Calculations on Ni3MnO4 in C2/m with harmonic phonons (r2SCAN+U, with PBEsol+U's Born charges) yield a vibrational entropy at 298 K by r2SCAN+U of 156.0 J/(mol K), a lowest phonon among the waves that double the cell (negative if imaginary) by r2SCAN+U of 112 cm⁻¹, a ratio of the lowest phonon gap's upper edge to its lower (1 if there is no gap) by r2SCAN+U of 1, a highest phonon at Γ without the LO shift by r2SCAN+U of 532 cm⁻¹, a most imaginary phonon (negative, or 0 if there is none) by r2SCAN+U of 0 cm⁻¹ and a lowest optical phonon at Γ (negative if imaginary) by r2SCAN+U of 166 cm⁻¹.

Calculations on Ca4Mn3O10 in Pbca with r2SCAN+U, harmonic yield a vibrational entropy at 298 K by r2SCAN+U of 299 J/(mol K), a lowest phonon among the waves that double the cell (negative if imaginary) by r2SCAN+U of 30 cm⁻¹, a ratio of the lowest phonon gap's upper edge to its lower (1 if there is no gap) by r2SCAN+U of 1, a highest phonon at Γ without the LO shift by r2SCAN+U of 781 cm⁻¹, a most imaginary phonon (negative, or 0 if there is none) by r2SCAN+U of 0 cm⁻¹ and a lowest optical phonon at Γ (negative if imaginary) by r2SCAN+U of 53 cm⁻¹.

With harmonic phonons (r2SCAN+U, with PBE+U's Born charges), we obtain for Li2NiF4 (lithium tetrafluoronickelate(II)) in Pbam a vibrational entropy at 298 K by r2SCAN+U of 144.9 J/(mol K), a lowest phonon among the waves that double the cell (negative if imaginary) by r2SCAN+U of 45 cm⁻¹, a ratio of the lowest phonon gap's upper edge to its lower (1 if there is no gap) by r2SCAN+U of 1, a highest phonon at Γ without the LO shift by r2SCAN+U of 584 cm⁻¹, a most imaginary phonon (negative, or 0 if there is none) by r2SCAN+U of 0 cm⁻¹ and a lowest optical phonon at Γ (negative if imaginary) by r2SCAN+U of 56 cm⁻¹.

With harmonic phonons (r2SCAN+U, with PBEsol+U's Born charges), we obtain for Li3CoF5 in P3 a vibrational entropy at 298 K by r2SCAN+U of 178.2 J/(mol K), a lowest phonon among the waves that double the cell (negative if imaginary) by r2SCAN+U of 48 cm⁻¹, a ratio of the lowest phonon gap's upper edge to its lower (1 if there is no gap) by r2SCAN+U of 1, a highest phonon at Γ without the LO shift by r2SCAN+U of 616 cm⁻¹, a most imaginary phonon (negative, or 0 if there is none) by r2SCAN+U of 0 cm⁻¹ and a lowest optical phonon at Γ (negative if imaginary) by r2SCAN+U of 97 cm⁻¹.

Calculations on double perovskite barium nickel tungstate (Ba2NiWO6) with harmonic phonons (r2SCAN+U, with PBE+U's Born charges) yield a vibrational entropy at 298 K by r2SCAN+U of 228 J/(mol K), a lowest phonon among the waves that double the cell (negative if imaginary) by r2SCAN+U of 77 cm⁻¹, a ratio of the lowest phonon gap's upper edge to its lower (1 if there is no gap) by r2SCAN+U of 1.1, a highest phonon at Γ without the LO shift by r2SCAN+U of 814 cm⁻¹, a most imaginary phonon (negative, or 0 if there is none) by r2SCAN+U of 0 cm⁻¹ and a lowest optical phonon at Γ (negative if imaginary) by r2SCAN+U of 124 cm⁻¹. Measurements on it find a highest zone-centre phonon of 816 cm⁻¹ (powder, Raman).

With harmonic phonons (r2SCAN+U, with PBE+U's Born charges), we obtain for KCrO2 in R-3m a vibrational entropy at 298 K by r2SCAN+U of 72.8 J/(mol K), a ratio of the lowest phonon gap's upper edge to its lower (1 if there is no gap) by r2SCAN+U of 1.06, a most imaginary phonon (negative, or 0 if there is none) by r2SCAN+U of 0 cm⁻¹, a mean phonon frequency by r2SCAN+U of 341 cm⁻¹, a top of the phonon spectrum by r2SCAN+U of 621 cm⁻¹ and a zero-point energy by r2SCAN+U of 63.5 meV per atom.

With harmonic phonons (r2SCAN+U, with PBEsol+U's Born charges), we obtain for hureaulite (Mn5(HPO4)2(PO4)2·4H2O) a vibrational entropy at 298 K by r2SCAN+U of 569 J/(mol K), a lowest phonon among the waves that double the cell (negative if imaginary) by r2SCAN+U of 53 cm⁻¹, a ratio of the lowest phonon gap's upper edge to its lower (1 if there is no gap) by r2SCAN+U of 1.03, a highest phonon at Γ without the LO shift by r2SCAN+U of 3589 cm⁻¹, a most imaginary phonon (negative, or 0 if there is none) by r2SCAN+U of 0 cm⁻¹ and a lowest optical phonon at Γ (negative if imaginary) by r2SCAN+U of 89 cm⁻¹.